Simulation summary

RuIr5 (space group Cmmm) by DFT-r2SCAN (remark: without LO-TO splitting) → highest Γ-point phonon frequency 222 cm-1
Mg2SnSiAs4 (space group I-4) by r2SCAN+rVV10 (remark: without LO-TO splitting) → highest Γ-point phonon frequency 384 cm-1
Na2Ca3Si3O10 (space group C2/c) by DFT-r2SCAN (remark: without LO-TO splitting) → highest Γ-point phonon frequency 1027 cm-1
Sc3O2F5 (space group Pnma) by DFT-r2SCAN (remark: without LO-TO splitting) → highest Γ-point phonon frequency 665 cm-1
In4P3As (space group R3m) by DFT-r2SCAN (remark: without LO-TO splitting) → highest Γ-point phonon frequency 330 cm-1
4H-SnS2 (space group P63mc), strained +0.75% in shear between [1-100] and [11-20] by PET-OMat-S+D3(BJ) (machine-learned potential) (remark: without LO-TO splitting) → highest Γ-point phonon frequency 358 cm-1 [expt.: unstrained SnS2 (P-3m1): highest zone-centre phonon 339 cm⁻¹ (single crystal, room-temperature far-infrared reflectivity)]
Mn3Ru3Pt2Ni2 (space group P4mm) by PET-OMat-S (machine-learned potential) (remark: not the ground state; without LO-TO splitting) → highest Γ-point phonon frequency 250 cm-1
Rb2S2 (space group Immm) by r2SCAN+rVV10 (remark: without LO-TO splitting) → highest Γ-point phonon frequency 481 cm-1
Zr3SiSe (space group Cmcm), (001) biaxial strain, ε = +2.4% by DFT-PBEsol (remark: without LO-TO splitting) → highest Γ-point phonon frequency 348 cm-1
AuIn2SbTe2 (space group I-4m2) by DFT-r2SCAN (remark: without LO-TO splitting) → highest Γ-point phonon frequency 174 cm-1
wolframite-type MgWO4 (space group P2/c), (001) biaxial strain, ε = +2% by DFT-PBEsol (remark: without LO-TO splitting) → highest Γ-point phonon frequency 885 cm-1 [expt.: unstrained MgWO4 (wolframite, P2/c): highest zone-centre phonon 916.8 cm⁻¹ (highest Raman-active mode (Ag); infrared modes not listed, Raman spectroscopy)]
HgF2 (space group P3m1) by rVV10 (remark: without LO-TO splitting) → highest Γ-point phonon frequency 281 cm-1
Be2Cd2HgTe5 (space group R3m) by DFT-r2SCAN (remark: without LO-TO splitting) → highest Γ-point phonon frequency 480 cm-1
NiGa (space group Cmcm) by MACE-MPA-0 (machine-learned potential) (remark: without LO-TO splitting) → highest Γ-point phonon frequency 252 cm-1
Co3Ga2Ge (space group Cmmm), +1.2% shear strain between [100] and [001] by DFT-r2SCAN (remark: without LO-TO splitting) → highest Γ-point phonon frequency 266 cm-1
C2H6Cl2SO (space group P21) by rVV10 (remark: without LO-TO splitting) → highest Γ-point phonon frequency 3091 cm-1
Mg3Au4Ga (space group P4/mmm) by MACE-MPA-0 (machine-learned potential) (remark: without LO-TO splitting) → highest Γ-point phonon frequency 251 cm-1
Tl2HfBr2I4 (space group C2/m) by PET-OMat-S (machine-learned potential) (remark: without LO-TO splitting) → highest Γ-point phonon frequency 191 cm-1
thortveitite-type In2Si2O7 by DFT-r2SCAN (remark: without LO-TO splitting) → highest Γ-point phonon frequency 1153 cm-1 [expt.: highest zone-centre phonon 1175 cm⁻¹ (infrared spectroscopy)]
H5NF2 (space group Imm2) by HSE06+D3 (remark: without LO-TO splitting) → highest Γ-point phonon frequency 3469 cm-1
Zr3S2Se4 (space group R3), +1% axial strain in the [0001] direction by r2SCAN+D3(BJ) (remark: without LO-TO splitting) → highest Γ-point phonon frequency 307 cm-1
CsNO3 (space group Pmmn), (100) biaxial strain, ε = +1% by SOGGA (remark: without LO-TO splitting) → highest Γ-point phonon frequency 1424 cm-1
YCrTiO5 (space group Pbam) by r2SCAN+U (remark: without LO-TO splitting) → highest Γ-point phonon frequency 885 cm-1
Pt2CuGa (space group P4/mmm) by HSE12s (remark: without LO-TO splitting) → highest Γ-point phonon frequency 213 cm-1
In2B4As3N3 (space group P3m1) by DFT-r2SCAN (remark: without LO-TO splitting) → highest Γ-point phonon frequency 1058 cm-1
AuPS2 (space group Pm) by r2SCAN+rVV10 (remark: without LO-TO splitting) → highest Γ-point phonon frequency 591 cm-1
LaSc2Al2 (space group P4/mbm) by SevenNet-l3i5 (machine-learned potential) (remark: without LO-TO splitting) → highest Γ-point phonon frequency 302 cm-1
Cs2LiTlCl6 (space group Fm-3m) by DFT-PBEsol (remark: without LO-TO splitting) → highest Γ-point phonon frequency 264 cm-1
Zn4GeSe5 (space group I4) by DFT-r2SCAN (remark: without LO-TO splitting) → highest Γ-point phonon frequency 197 cm-1
Sc4Rh7Ge6 (space group Im-3m) by DFT-r2SCAN (remark: without LO-TO splitting) → highest Γ-point phonon frequency 276 cm-1
beta-InSe (space group P63/mmc), +1% uniaxial strain along [11-20] by rVV10 (remark: without LO-TO splitting) → highest Γ-point phonon frequency 210 cm-1 [expt.: unstrained InSe (P63/mmc): highest zone-centre phonon 227 cm⁻¹ (micro-Raman at room temperature)]
Hf3Au6Zn2Ga (space group Immm), cell parameters taken from Hf3Rh6Zn2Ga by MACE-MPA-0 (machine-learned potential) (remark: without LO-TO splitting) → highest Γ-point phonon frequency 221 cm-1